Q: What does DFT-PBEsol give for PbSnS2 (space group R-3m)?
A: The elastic constant C44 is 52.28 GPa, the Poisson's ratio (Hill average) is 0.264, the longitudinal speed of sound in a polycrystal is 3.999 km/s, the transverse speed of sound in a polycrystal is 2.263 km/s and the elastic Debye temperature is 257.4 K.

Q: What does DFT-PBEsol give for Tl₂SiF₆ (thallium(I) hexafluorosilicate) (space group Fm-3m)?
A: The elastic constant C44 is 5.98 GPa, the Poisson's ratio (Hill average) is 0.384, the longitudinal speed of sound in a polycrystal is 2.316 km/s, the transverse speed of sound in a polycrystal is 1.004 km/s and the elastic Debye temperature is 132.7 K.

Q: What does DFT-PBEsol give for GaP (gallium(III) phosphide) (at 1.5 gigapascals)?
A: The elastic constant C44 is 68.68 GPa, the Poisson's ratio (Hill average) is 0.255, the longitudinal speed of sound in a polycrystal is 6.209 km/s, the transverse speed of sound in a polycrystal is 3.562 km/s and the elastic Debye temperature is 435.8 K.
Measurements on GaP (F-43m) at ambient pressure find a Poisson's ratio of 0.31 (single crystal), a longitudinal speed of sound of 6.3 km/s and a transverse speed of sound of 3.75 km/s. Measurements on GaP (cubic, F-43m) at ambient pressure find a Debye temperature of 445 K (300 K). Measurements on GaP (zincblende, F-43m) at ambient pressure find a C44 of 71.6 GPa.

Q: What does PET-OMAD-S (machine-learned potential) give for Li₃Ga₂ (space group R-3m)?
A: The elastic constant C44 is 27.75 GPa, the Poisson's ratio (Hill average) is 0.187, the longitudinal speed of sound in a polycrystal is 4.674 km/s, the transverse speed of sound in a polycrystal is 2.901 km/s and the elastic Debye temperature is 388.9 K.

Task: estimate the DFT (LDA) result for tetragonal caesium superoxide.
Answer: elastic constant C44 -5.49 GPa

Task: estimate the MACE-MPA-0 (machine-learned potential) result for Ga₄P₂AsSb (space group P3m1).
Answer: elastic constant C44 31.06 GPa, Poisson's ratio (Hill average) 0.281 and Vickers hardness (empirical estimate) 5.036 GPa

Task: estimate the DFT-PBEsol result for NaMgAs (space group P4/nmm).
Answer: elastic constant C44 16.00 GPa, Poisson's ratio (Hill average) 0.250, longitudinal speed of sound in a polycrystal 4.624 km/s, transverse speed of sound in a polycrystal 2.669 km/s and elastic Debye temperature 311.4 K

Task: estimate the DFT-PBEsol result for HgS (space group P63mc).
Answer: elastic constant C44 13.28 GPa, Poisson's ratio (Hill average) 0.380, longitudinal speed of sound in a polycrystal 3.270 km/s, transverse speed of sound in a polycrystal 1.441 km/s and elastic Debye temperature 164.5 K
Experimentally, HgS (cinnabar, P3121) has a longitudinal speed of sound of 2.4 km/s and a transverse speed of sound of 1.27 km/s. Experimentally, HgS (phase not stated) has a Debye temperature of 152 K (calorimetric, extrapolated to 0 K).

Q: What does PET-OMAD-S (machine-learned potential) give for PbCdSe₂ (space group R-3m)?
A: The elastic constant C44 is 28.98 GPa, the Poisson's ratio (Hill average) is 0.316, the longitudinal speed of sound in a polycrystal is 3.364 km/s, the transverse speed of sound in a polycrystal is 1.746 km/s and the elastic Debye temperature is 198.4 K.

Q: What does DFT-PBEsol give for Hg2STe (space group P3m1)?
A: The elastic constant C44 is 10.78 GPa, the Poisson's ratio (Hill average) is 0.378, the longitudinal speed of sound in a polycrystal is 2.879 km/s, the transverse speed of sound in a polycrystal is 1.276 km/s and the elastic Debye temperature is 138.0 K.

Task: estimate the PET-OMat-S (machine-learned potential) result for Ti₃CN (space group R3m) (remark: doubtful: the cell is unstable against strain in DFT).
Answer: elastic constant C44 39.89 GPa, Poisson's ratio (Hill average) 0.297, longitudinal speed of sound in a polycrystal 7.573 km/s, transverse speed of sound in a polycrystal 4.067 km/s and elastic Debye temperature 595.2 K

Task: estimate the PET-MAD-S 1.6 (machine-learned potential) result for TaRuCN (space group P4/mmm).
Answer: elastic constant C44 25.59 GPa and Poisson's ratio (Hill average) 0.396

Q: What does DFT-r2SCAN give for CsCl-type YCu?
A: The elastic constant C44 is 37.20 GPa, the Drude plasma energy (mean over directions) is 5.361 eV, the resistivity times mean free path, ρλ (mean over directions) is 11.27 10⁻¹⁶ Ω m², the Poisson's ratio (Hill average) is 0.290, the longitudinal speed of sound in a polycrystal is 4.514 km/s and the transverse speed of sound in a polycrystal is 2.456 km/s.
When it is measured, the C44 is 32.3 GPa (300 K, experiment quoted from Morris et al. 2004) and the Poisson's ratio is 0.3 (from measured elastic constants).

Q: What does PET-OMAD-S (machine-learned potential) give for NaAlSi (space group P4/nmm) (at 2 gigapascals)?
A: The elastic constant C44 is 21.13 GPa, the Poisson's ratio (Hill average) is 0.279, the longitudinal speed of sound in a polycrystal is 6.071 km/s, the transverse speed of sound in a polycrystal is 3.364 km/s and the elastic Debye temperature is 413.9 K.
In experiments on NaAlSi (tetragonal anti-PbFCl type, P4/nmm) at ambient pressure, the Debye temperature is 385 K (calorimetric, low-temperature heat capacity).

Task: estimate the PET-OMAD-S (machine-learned potential) result for LiAsF6 (space group R-3).
Answer: elastic constant C44 18.01 GPa, Poisson's ratio (Hill average) 0.136, longitudinal speed of sound in a polycrystal 3.364 km/s, transverse speed of sound in a polycrystal 2.183 km/s and elastic Debye temperature 309.0 K

Task: estimate the PET-OMAD-S (machine-learned potential) result for D022 TaAl3 (space group I4/mmm).
Answer: elastic constant C44 87.24 GPa, Poisson's ratio (Hill average) 0.224, longitudinal speed of sound in a polycrystal 5.777 km/s, transverse speed of sound in a polycrystal 3.444 km/s and elastic Debye temperature 454.4 K

Task: estimate the DFT-PBEsol result for Cu₂AgSn (space group P-6m2).
Answer: elastic constant C44 26.23 GPa, Drude plasma energy (mean over directions) 8.151 eV, Drude plasma energy (in the basal plane) 8.253 eV, Drude plasma energy (along c) 7.944 eV, resistivity times mean free path, ρλ (mean over directions) 7.801 10⁻¹⁶ Ω m² and resistivity times mean free path, ρλ (in the basal plane) 7.850 10⁻¹⁶ Ω m²

Q: What does MACE-MPA-0 (machine-learned potential) give for HfZr5N6 (space group P-6m2)?
A: The elastic constant C44 is 114.8 GPa and the Poisson's ratio (Hill average) is 0.249.

Q: What does PET-OMAD-S (machine-learned potential) give for ferroelectric LiTaO3 (space group R3c)?
A: The elastic constant C44 is 96.69 GPa, the Poisson's ratio (Hill average) is 0.217, the longitudinal speed of sound in a polycrystal is 5.752 km/s, the transverse speed of sound in a polycrystal is 3.459 km/s and the elastic Debye temperature is 520.2 K.
In the lab, LiTaO3 (R3c) shows a C44 of 95.21 GPa (296 K, ultrasonic velocities), a Poisson's ratio of 0.207 (trigonal, 298 K, Hill average of single-crystal elastic constants), a longitudinal speed of sound of 6.16 km/s, a transverse speed of sound of 3.514 km/s (trigonal, 298 K, Hill average of single-crystal elastic constants) and a Debye temperature of 527.6 K (trigonal, 298 K, from elastic constants, Hill average of single-crystal elastic constants).

Task: estimate the PET-OMAD-S (machine-learned potential) result for PdZnF6 (space group R-3).
Answer: elastic constant C44 42.43 GPa, Poisson's ratio (Hill average) 0.202, longitudinal speed of sound in a polycrystal 3.848 km/s, transverse speed of sound in a polycrystal 2.351 km/s and elastic Debye temperature 334.9 K

Q: What does PET-OMAD-S (machine-learned potential) give for VAs (vanadium monoarsenide) (space group P6₃/mmc)?
A: The elastic constant C44 is 182.2 GPa, the Poisson's ratio (Hill average) is 0.226, the longitudinal speed of sound in a polycrystal is 6.235 km/s, the transverse speed of sound in a polycrystal is 3.708 km/s and the elastic Debye temperature is 499.2 K.

Task: estimate the PET-OMAD-S (machine-learned potential) result for GaBSb₂ (space group P-4m2).
Answer: elastic constant C44 48.00 GPa, Poisson's ratio (Hill average) 0.267, Vickers hardness (empirical estimate) 5.763 GPa, longitudinal speed of sound in a polycrystal 4.504 km/s, transverse speed of sound in a polycrystal 2.539 km/s and elastic Debye temperature 296.9 K

Task: estimate the DFT-PBE result for rock-salt yttrium monoselenide (space group Fm-3m).
Answer: elastic constant C44 13.55 GPa, Poisson's ratio (Hill average) 0.323, longitudinal speed of sound in a polycrystal 4.577 km/s, transverse speed of sound in a polycrystal 2.338 km/s and elastic Debye temperature 270.5 K

Task: estimate the PET-OMat-S (machine-learned potential) result for AgSn₃ (space group I4/mmm).
Answer: elastic constant C44 5.23 GPa, Poisson's ratio (Hill average) 0.455, longitudinal speed of sound in a polycrystal 2.861 km/s, transverse speed of sound in a polycrystal 0.821 km/s and elastic Debye temperature 94.88 K